Calculated properties

According to PBEsol, the (112̄0) surface of BiRhBaO₆ [P312] (thickness t = 5.4 Å) has a highest spin magnetic moment among all atomic sites of 0.000 μB.
At the r2SCAN+SOC level, the (101̄0) surface of Sn₂Ni₂ScLa [P3̄m1] (thickness t = 11.5 Å) shows an electronic density of states near the Fermi level (within about 0.2 eV) of 0.755 states/eV per atom.
At the r2SCAN+rVV10 level, Te₂O₃F₃ [R3̄] shows a theoretical lowest direct bandgap including spin-orbit interaction of 3.01 eV.
According to r2SCAN+rVV10, KTlPaBr6 [P-31c] has a distance between the nearest protactinium and bromine atoms of 2.81 Å, a distance between the nearest potassium and bromine atoms of 3.25 Å and a distance between the nearest thallium and bromine atoms of 3.28 Å.
At the r2SCAN level, cubic strontium fluoride [Fm3̄m] ([001]–[110] shear strain: +3%) shows a frequency of the lowest Γ-point optical mode (negative values denote imaginary frequencies) of 215.3 cm^-1, a direction-averaged lattice contribution to the thermal conductivity at 300 K of 10.04 W m-1 K-1 and a directionally averaged lattice thermal conductivity at 300 K without isotope scattering of 10.05 W m-1 K-1. Experimentally, unstrained SrF2 (cubic, Fm-3m) has a thermal conductivity of 8.3 W/(m K) (single crystal, 300 K).
According to SevenNet-l3i5 (machine-learned potential), Au2GeO3 [Cc] has a frequency of the lowest Γ-point optical mode (negative values denote imaginary frequencies) of 25.41 cm^-1.
At the r2SCAN level, Ti2PtGa [P4/mmm] shows a density of states at the Fermi energy including spin-orbit interaction of 0.59 per eV per atom.
At the r2SCAN level, silicon [C2/m] (+1% axial strain in the [100] direction) (remark: without LO-TO splitting) shows a highest phonon wavenumber at q = 0 (without LO–TO splitting) of 541 cm^-1. Measurements on unstrained Si (Fd-3m) find a highest zone-centre phonon of 520 cm⁻¹ (Raman scattering).
At the r2SCAN level, Ni₄ZrSc₃ [R3̄m] shows an average QTAIM charge of Sc of 1.49 e, an average QTAIM charge of Zr of 1.40 e and an average QTAIM charge of Ni of -1.47 e.
According to LAK, PbCu2O2 [C2/c] has a unit cell dimension a of 8.380 Å, a cell parameter along the b axis of 8.680 Å, a c-axis lattice parameter of 6.063 Å and a lattice parameter β of 131.58 deg. Experiment gives it a = 8.223, b = 8.289, c = 6.015 Å (diffraction, on the paper's own axes).
According to r2SCAN with HSE06 band edges, a Cu antisite on the Sc site in ScCuS₂ [P3m1] (remark: further charges may be stable) has a (-1/-2) charge transition level above the VBM of 0.35 eV and a (-1/-2) charge transition level below the CBM of 1.54 eV.
At the r2SCAN level, Al₃Sc₄C₆ [P6₃/mmc] shows a formation enthalpy of -0.4 eV per atom.
At the r2SCAN-L level, D023 ZrAl3 [I4/mmm] shows a formation enthalpy of -0.5 eV per atom. Experiment gives it a formation enthalpy of -206.4 kJ/mol (D023 tetragonal (tI16), 298 K, solution calorimetry in liquid Al).
According to r2SCAN, ZrCo3B [Pm-3m] has a formation enthalpy of -0.3 eV per atom.
According to r2SCAN, Zn₂Pd₂Sc [C2/m] (remark: elastically unstable) has a second-order elastic constant C11 of 148 GPa, a second-order elastic constant C12 of 90.6 GPa, a second-order elastic constant C13 of 62.2 GPa, a second-order elastic constant C22 of 214 GPa, a second-order elastic constant C23 of 58.2 GPa and a second-order elastic constant C33 of 219 GPa.
At the WC level, SnPt₄Sr₂GeSi₂ [P2₁/m] (superlattice with 2/2 periodicity) (remark: doubtful: the cells may differ in a second way, such as a distortion that only some of them made, so their differences needn't come from the stated change) shows an electronic density of states near the Fermi level (within about 0.4 eV) of 0.429 states/eV per atom.
At the r2SCAN shifted to the HSE06 gap level, Cs3Hg2F7 [I4/mmm] shows a direct absorption onset at α = 1 μm⁻¹ of 4.84 eV, a theoretical onset energy in excess of the band gap Eg of 1.75 eV, a direct absorption onset at α = 10 μm⁻¹ of 5.15 eV, a 589 nm absorption coefficient due to k-conserving transitions of 0.00 per μm and an ideal solar cell efficiency for a 0.5 μm thick absorber with direct absorption only of 0.0 %.
According to r2SCAN+rVV10, MgCuBaTe₃ [Cmcm] has a reflectance at 450 nm of 25 %, a reflectance at 550 nm of 19 %, a reflectance at 633 nm of 13 % and a reflectance at 650 nm of 12 %.
According to r2SCAN, SnAuMg₂Sr [I4mm] has a ħω_p of 4.65 eV, an rms Fermi velocity ⟨v_F²⟩^(1/2) of 7.23 ×10⁵ m/s, an electrical resistivity times electron MFP of 17.5 ×10⁻¹⁶ Ω m², a smallest principal plasma frequency of 3.91 eV, a max. plasma freq. of 5.84 eV and a figure of merit ρλ along the optimal transport axis of 13.0 ×10⁻¹⁶ Ω m².
At the r2SCAN with HSE06 band edges level, interstitial H in Ga₄HgP₄Se [R3m] (under the most favorable growth conditions for the defect) shows a defect formation energy with EF halfway between the VBM and CBM of 1.64 eV.
According to r2SCAN, GaPO₂S₂ [C2] has a longitudinal piezoelectric e constant maximised over direction of 0.27 C/m², a max. longitudinal piezo coefficient d of 5.4 pC/N, a maximum shear piezoelectric charge constant of 13.7 pC/N, an unsigned hydrostatic piezo coefficient dh of 2.0 pC/N, a largest longitudinal open-circuit electric field per unit uniaxial stress of 86.2 mV m/N and a maximum piezoelectric coupling k² for the thickness mode of 1.7 %.
According to r2SCAN, EuCsO₂ [P6₃/mmc] has an effective mass of electrons in the (001) plane of 4.1 m₀ and a c-axis electron effective mass of 5.1 m₀.
At the r2SCAN+rVV10 with HSE06 band edges level, the Ag self-interstitial in SnAg₂Se₃ [Imm2] (under the most favorable growth conditions for the defect) shows a defect formation energy with EF halfway between the VBM and CBM of 0.41 eV.
At the r2SCAN level, Zn₂MoTi₃ [Cmmm] shows a second-order elastic constant C11 of 227 GPa, a second-order elastic constant C12 of 72.1 GPa, a second-order elastic constant C13 of 108 GPa, a second-order elastic constant C22 of 239 GPa, a second-order elastic constant C23 of 106 GPa and a second-order elastic constant C33 of 179 GPa.
At the HSE06 level, aluminum nitride shows a theoretical band-gap energy of 5.7 eV. Experiment gives it a band gap of 6.2 eV (2H, 300 K).
According to PBEsol, MgCd4O5 [I-4] (-0.75% uniaxial strain along [001]) has a mean atomic volume of 15 Å³ per atom.
At the PBEsol level, WGe2 [Fddd] shows an electronic density of states near the Fermi level (within about 0.2 eV) of 0.460 states/eV per atom, an unscreened plasma energy averaged over polarisation directions of 3.999 eV and a directionally averaged resistivity–mean free path product of 15.82 10⁻¹⁶ Ω m².
At the rev-vdW-DF2 level, Sc₂S₂Se [R3m] shows a hole effective mass (harmonic mean over directions) of 0.872 m₀, an arithmetic mean of the Voigt and Reuss shear moduli of 23.72 GPa, an E_VRH of 59.08 GPa, a second-order elastic constant C11 of 114.1 GPa and a second-order elastic constant C12 of 27.92 GPa.
According to HISS, Au2Al [C2/m] (remark: doubtful: it relaxed to a cell whose proportions differ from the given one's by over 8%) has a mean atomic volume of 17 Å³ per atom.
According to r2SCAN, PdSc₄Te [Pnma] has a number of electrons in occupied 3d states per Sc atom of 1.9, an occupied Sc 3d band center relative to the Fermi level of -1.48 eV, a number of electrons in occupied 4d states per Pd atom of 9.2, an occupied Pd 4d band center relative to the Fermi level of -3.82 eV, a number of electrons in occupied 5s states per Te atom of 1.7 and an occupied Te 5s band center relative to the Fermi level of -12.71 eV.
According to r2SCAN, ZnIrPr₂ [P2₁/m] has a ρ_calc of 9.02 g/cc, a formation energy with respect to competing phases of -8 meV per atom and an electronic density of states at the Fermi level N(EF) of 0.83 per eV per atom.
At the r2SCAN level, the (100) surface of CuDyEuS₃ [Pnma] (terminated by S over Dy and S) shows a γ_surf of 0.8 J m-2.